How well do first-principles methods describe 2H-MoS2?

### Cohesive energy
| source | value | notes |
|---|---|---|
| r²SCAN+rVV10 | 5.04 eV/atom | calculated |
| measured | 5.18 eV per atom | - |

### Static dielectric constant
| source | value | notes |
|---|---|---|
| r²SCAN and r²SCAN+rVV10 | 11.8 | calculated |
| r²SCAN+rVV10 | 11.8 | calculated |
| r2SCAN | 11.8 | calculated |
| measured | 6.28 | 2H, along c, infrared reflectivity |
| measured | 15.4 | 2H, in the basal plane, infrared reflectivity |

### C11
| source | value | notes |
|---|---|---|
| r²SCAN+rVV10 | 230 GPa | calculated |
| measured | 238 GPa | - |

### Highest zone-center phonon (calculated without LO-TO splitting)
| source | value | notes |
|---|---|---|
| r²SCAN+rVV10 | 475 cm⁻¹ | calculated |
| measured | 470 cm⁻¹ | 300 K, infrared reflectivity |

### C13
| source | value | notes |
|---|---|---|
| r²SCAN+rVV10 | 10.4 GPa | calculated |
| measured | 23 GPa | - |

### Heat capacity at 300 K
| source | value | notes |
|---|---|---|
| r²SCAN+rVV10 | 62.7 J/(K mol MoS2) | calculated |
| measured | 63.6 J/(mol K) | heat capacity, 298.15 K, evaluated compilation |

### Lattice constant a
| source | value | notes |
|---|---|---|
| r²SCAN+rVV10 | 3.173 Å | calculated |
| r²SCAN+D3(BJ) | 3.169 Å | calculated |
| rev-vdW-DF2 | 3.167 Å | calculated |
| rVV10 | 3.215 Å | calculated |
| PBE+D3(BJ) | 3.148 Å | calculated |
| measured | 3.16 Å | molybdenite type (C7) |

### Lattice thermal conductivity at 300 K
| source | value | notes |
|---|---|---|
| Boltzmann equation in the hybrid HSE06+D3, by the Boltzmann equation in HSE06 | 78.44 W/(m K) | calculated |
| r²SCAN+rVV10 | 66 W/(m K) | calculated |
| Boltzmann equation in PET-MAD, on a structure that the potential relaxed and DFT didn't, by the Boltzmann equation in a learned potential | 61.2 W/(m K) | calculated |
| Boltzmann equation in r²SCAN+D4 | 67.45 W/(m K) | calculated |
| Boltzmann equation in r²SCAN+rVV10 | 68 W/(m K) | calculated |
| measured | 50 W/(m K) | thermal conductivity, multilayer, approximate |
| measured | 52 W/(m K) | thermal conductivity, 298 K, few-layer |

### Lattice constant c
| source | value | notes |
|---|---|---|
| rVV10 | 12.42 Å | calculated |
| r²SCAN+rVV10 | 12.44 Å | calculated |
| PBE+D3(BJ) | 12.08 Å | calculated |
| rev-vdW-DF2 | 12.33 Å | calculated |
| r²SCAN+D3(BJ) | 12.34 Å | calculated |
| measured | 12.39 Å | hexagonal P63/mmc |
| measured | 12.294 Å | β (hP6) |

### C33
| source | value | notes |
|---|---|---|
| r²SCAN+rVV10 | 38.5 GPa | calculated |
| measured | 52 GPa | 2H, picosecond interferometry |
| measured | 55.19 GPa | Raman interlayer breathing modes |